Crystal  Symmetry  Case  observed  Method  Remark  Isotropically averaged linear thermal expansion coefficient (TEC) at 300 K [ppm/K]  Grüneisen parameter at 300 K  Isobaric heat capacity at 300 K [J/(mol K)]  Entropy at 298.15 K [J/(mol K)]
L12 LaSn3  Pm-3m  -  linear thermal expansion coefficient = 18.8 10⁻⁶/K (293 K)  PBEsol  -  17.23  2.073  102.88  191.60
Li<sub>3</sub>Cu  Pm-3m  -  -  PBEsol  -  35.05  1.177  92.16  110.64
cadmium oxide (CdO)  Fm-3m  -  linear thermal expansion coefficient = 13.4 10⁻⁶/K (NaCl type, mean coefficient on heating, labelled alpha-1000), heat capacity = 43.43 J/(mol K), standard entropy = 54.81 J/(mol K) (298 K)  PBEsol  -  12.53  1.931  45.72  57.30
NaLi<sub>3</sub>H<sub>4</sub>  Pm-3m  -  -  PBE  doubtful  45.36  1.594  136.24  112.32
Sc4NiPd3Sb4  P-43m  -  -  PBEsol  -  9.643  1.677  286.4  393.1
ZrScNi4Si4  Cmmm  -  -  PET-OMAD-S (machine-learned potential)  -  10.41  1.826  221.3  246.0
KI  Fm-3m  -  linear thermal expansion coefficient = 43 10⁻⁶/K (313 K), Grüneisen parameter = 1.63 (298.15 K, thermodynamic), heat capacity = 52.8 J/(mol K) (300 K), standard entropy = 106.32 J/(mol K) (298.15 K)  PBEsol  -  40.77  1.575  52.12  106.78
mercury telluride (HgTe)  F-43m  -  linear thermal expansion coefficient = 4 10⁻⁶/K (zincblende, 300 K), Grüneisen parameter = 0.46 (high-temperature value, thermal expansion), heat capacity = 53.8 J/(mol K) (300 K), standard entropy = 27 cal/(mol K) (298 K)  PBEsol  -  5.622  0.605  49.14  106.20
zinc selenide (ZnSe)  -  -  linear thermal expansion coefficient = 7.6 10⁻⁶/K (300 K), Grüneisen parameter = 0 (zincblende, low-temperature limit, from thermal expansion), heat capacity = 49 J/(mol K) (polycrystal, CVD), standard entropy = 16.8 cal/(mol K) (298 K)  PBEsol  -  7.204  0.803  47.54  72.54
rock-salt barium oxide (BaO)  -  -  linear thermal expansion coefficient = 17.8 10⁻⁶/K (mean), Grüneisen parameter = 1.56, heat capacity = 47.3 J/(mol K) (298.15 K), standard entropy = 70.338 J/(mol K) (298 K)  PBEsol  -  15.14  1.878  48.32  73.70
Zr2TiB6  R-3m  -  -  PBEsol  -  4.732  1.319  141.48  99.00
wolframite-type ScTaO4  P2/c  -  -  PBEsol  -  3.706  0.755  113.04  107.82
ScAlN2  C2/m  -  -  PET-OMAD-S (machine-learned potential)  -  6.325  1.346  70.44  53.88
BSb  F-43m  -  -  PBEsol  -  4.494  0.832  37.36  41.32
rock-salt strontium oxide (SrO)  Fm-3m  at 12 GPa  SrO (Fm-3m) at ambient pressure: linear thermal expansion coefficient = 13.1 10⁻⁶/K, heat capacity = 45 J/(mol K) (298.15 K, evaluated compilation), standard entropy = 54.4 J/(mol K) (298 K); SrO (NaCl structure, Fm-3m) at ambient pressure: Grüneisen parameter = 1.68 (from thermal data)  PET-OMAD-S (machine-learned potential)  -  7.607  1.267  44.12  50.14
rock-salt yttrium bismuthide (YBi)  -  -  -  PET-OMAD-S (machine-learned potential)  -  13.25  1.716  49.72  89.20
LuTi<sub>3</sub>H<sub>8</sub>  Pm-3m  -  -  PET-OMAD-S (machine-learned potential)  -  8.834  1.252  117.89  126.8
LiAg3Br4  Pm-3m  -  -  PET-OMAD-S (machine-learned potential)  -  31.18  2.314  208.88  401.52
ZnCdTe<sub>2</sub>  P-4m2  -  -  PET-OMAD-S (machine-learned potential)  -  7.783  0.777  97.32  175.36
rock-salt ZnO  Fm-3m  -  ZnO (Fm-3m): linear thermal expansion coefficient = 15.9 10⁻⁶/K (nanostructure, 298 K, X-ray powder diffraction); ZnO (P63mc): Grüneisen parameter = 0.81, standard entropy = 43.64 J/(mol K) (single crystal, 298.15 K, calorimetry); ZnO (zincite, P63mc): heat capacity = 40.25 J/(mol K) (298 K)  PET-OMAD-S (machine-learned potential)  -  18.03  2.594  45.06  48.40
Zn<sub>4</sub>S<sub>3</sub>O  P-43m  -  -  PET-OMAD-S (machine-learned potential)  -  6.117  0.759  177.60  224.40
B2 ZnAu  -  -  linear thermal expansion coefficient = 16.4 10⁻⁶/K (293 K), heat capacity = 52.6 J/(mol K) (298 K)  PBEsol  -  21.54  3.479  52.28  94.64
Ga4As3N  P-43m  -  -  PBEsol  -  6.461  0.842  181.52  244.00
Nb<sub>3</sub>V  Fm-3m  -  -  PET-OMAD-S (machine-learned potential)  -  8.904  1.644  96.76  143.48